DFT results

At the LAK level, hexagonal Pb3ZnZr5 (P63/mcm, #193) (remark: doubtful: it includes the strain energy of another functional's geometry) shows an E_form of -0.27 eV/atom.

According to hybrid DFT (HSE06), PbFCl-type ClOY (remark: doubtful: it includes the strain energy of another functional's geometry) has an E_form of -3.28 eV/atom. Experimentally, ClOY (P4/nmm) has a formation enthalpy of -1005 kJ/mol (powder, 298 K, solution calorimetry in 4 N HCl).

According to r2SCAN+U, Na2CuPt2O6 (C2/m) has an E_form of -1.14 eV/atom.

According to DFT (r2SCAN), Ti5Sn3B (P63/mcm) has an E_form of -0.54 eV/atom.

At the rev-vdW-DF2 level, alpha-O2Pb (remark: doubtful: it includes the strain energy of another functional's geometry) shows an E_form of -1.02 eV/atom. As measured, it has a formation enthalpy of -265.8 kJ/mol (α, 298 K).

At the DFT (r2SCAN) level, monoclinic Al7Ba2CdIr2 (P2/m, #10) shows an E_form of -0.50 eV/atom.

According to DFT (r2SCAN), orthorhombic Be5LiPd6 (Immm, #71) has an E_form of -0.58 eV/atom.

At the DFT (r2SCAN) level, trigonal Al2Si2Sn (P-3m1, #164) shows an E_form of 0.19 eV/atom.

According to hybrid DFT (HSE06), orthorhombic ordered In0.5Ga0.5Bi (Pmm2, #25) (remark: doubtful: it includes the strain energy of another functional's geometry) has an E_form of 0.07 eV/atom.

At the DFT (r2SCAN) level, BaIr4Ge6 (Fmm2) shows an E_form of -0.41 eV/atom.

At the DFT (r2SCAN) level, monoclinic O8RhS2Tl (C2/m, #12) shows an E_form of -1.29 eV/atom.

At the r2SCAN+rVV10 level, triclinic FrSe3Sn (P-1, #2) shows an E_form of -0.80 eV/atom.

According to LAK, tetragonal Ga5HfMn2 (I4/mmm, #139) (ferromagnetic) (remark: doubtful: it includes the strain energy of another functional's geometry) has an E_form of -0.26 eV/atom.

At the r2SCAN+rVV10 level, monoclinic DyRb2Se4Y (P2/m, #10) shows an E_form of -2.04 eV/atom.

According to r2SCAN+U+rVV10, triclinic Cl4HNi (P-1, #2) has an E_form of -0.63 eV/atom.

According to DFT (r2SCAN), tetragonal Ga2Mg3Sn (P4/mmm, #123) has an E_form of -0.10 eV/atom.

At the hybrid DFT (HSE06) level, tetragonal Cs2H2S (I4/mmm, #139) shows an E_form of -0.65 eV/atom.

At the PET-OMat-S (machine-learned potential) level, trigonal Al2As3Ga2Sb (P3m1, #156) shows an E_form of -0.33 eV/atom.

At the r2SCAN+rVV10 level, orthorhombic Cl3Na2Tl (Pmc21, #26) shows an E_form of -1.78 eV/atom.

According to hybrid DFT (HSE06), monoclinic CuGaHg2S4 (Cm, #8) has an E_form of -0.43 eV/atom.

At the DFT (r2SCAN) level, tetragonal Ba2In2O5 (P4/mmm, #123) shows an E_form of -2.27 eV/atom.

According to DFT (r2SCAN), Ag4LaY (F-43m) has an E_form of -0.16 eV/atom.

According to DFT (r2SCAN), orthorhombic Pt2Ti (Immm, #71) has an E_form of -0.94 eV/atom.

At the r2SCAN+U+rVV10 level, Cs2NiGeBr6 (Fm-3m) shows an E_form of -1.22 eV/atom.